1. TiGd₂O₅ in Pnma, no. 62: DFT-r2SCAN equilibrium volume at room temperature 14.05 Å^3/atom, density at room temperature 6.54 g/cm³, static bulk modulus 141 GPa, bulk modulus at 0 K 138 GPa, bulk modulus at room temperature 136 GPa, constant-pressure heat capacity at room temperature 158.4 J/(mol K)
2. PtSrSb in P6̄m2, no. 187: r2SCAN+rVV10 equilibrium volume at room temperature 26.85 Å^3/atom, density at room temperature 8.34 g/cm³, static bulk modulus 59 GPa, bulk modulus at 0 K 59 GPa, bulk modulus at room temperature 57 GPa, constant-pressure heat capacity at room temperature 75.0 J/(mol K)
3. Pt₃V in Pm3̄m, no. 221: DFT-r2SCAN equilibrium volume at room temperature 14.94 Å^3/atom, density at room temperature 17.67 g/cm³, static bulk modulus 250 GPa, bulk modulus at 0 K 247 GPa, bulk modulus at room temperature 241 GPa, constant-pressure heat capacity at room temperature 100.0 J/(mol K) [experiment: volume = 14.59 Å³/atom (diffraction)]
4. CuGe₂P₃ in Imm2, no. 44: DFT-r2SCAN equilibrium volume at room temperature 19.30 Å^3/atom, density at room temperature 4.33 g/cm³, static bulk modulus 89 GPa, bulk modulus at 0 K 87 GPa, bulk modulus at room temperature 86 GPa, constant-pressure heat capacity at room temperature 132.0 J/(mol K) [experiment: CuGe2P3 (alloy, F-43m): bulk modulus = 86.7 GPa; CuGe2P3 (phase not stated): density = 4.318 g/cm³, heat capacity = 130 J/(mol K) (300 K)]
5. rhombohedral barium titanium oxide (BaTiO3): DFT-r2SCAN equilibrium volume at room temperature 13.16 Å^3/atom, density at room temperature 5.89 g/cm³, static bulk modulus 115 GPa, bulk modulus at 0 K 112 GPa, bulk modulus at room temperature 108 GPa, constant-pressure heat capacity at room temperature 101.5 J/(mol K) [experiment: volume = 12.83 Å³/atom (diffraction), bulk modulus = 124 GPa (rhombohedral perovskite, 175 K, high-pressure neutron powder diffraction); BaTiO3 (P4mm): heat capacity = 102.5 J/(mol K) (298 K); BaTiO3 (phase not stated): density = 6.017 g/cm³ (annealed commercial powder, X-ray diffraction)]
6. Ga₄As₃N in P4̄3m, no. 215: DFT-r2SCAN equilibrium volume at room temperature 19.57 Å^3/atom, density at room temperature 5.49 g/cm³, static bulk modulus 88 GPa, bulk modulus at 0 K 86 GPa, bulk modulus at room temperature 85 GPa, constant-pressure heat capacity at room temperature 180.8 J/(mol K)
7. Mo2Se3S in P3m1: r2SCAN+rVV10 equilibrium volume at room temperature 20.12 Å^3/atom, density at room temperature 6.34 g/cm³, static bulk modulus 39 GPa, bulk modulus at 0 K 38 GPa, bulk modulus at room temperature 36 GPa, constant-pressure heat capacity at room temperature 135.0 J/(mol K)
8. NbAl₃Ca₃Si₂O₁₄ in P321, no. 150: DFT-r2SCAN equilibrium volume at room temperature 12.01 Å^3/atom, density at room temperature 3.45 g/cm³, static bulk modulus 111 GPa, bulk modulus at 0 K 108 GPa, bulk modulus at room temperature 106 GPa, constant-pressure heat capacity at room temperature 398 J/(mol K)
9. skutterudite cobalt triantimonide (CoSb3): DFT-r2SCAN equilibrium volume at room temperature 23.41 Å^3/atom, density at room temperature 7.52 g/cm³, static bulk modulus 92 GPa, bulk modulus at 0 K 91 GPa, bulk modulus at room temperature 89 GPa, constant-pressure heat capacity at room temperature 95.2 J/(mol K) [experiment: volume = 23.69 Å³/atom (diffraction), density = 7.64 g/cm³ (skutterudite), bulk modulus = 82 GPa (skutterudite, 298 K, 95% dense)]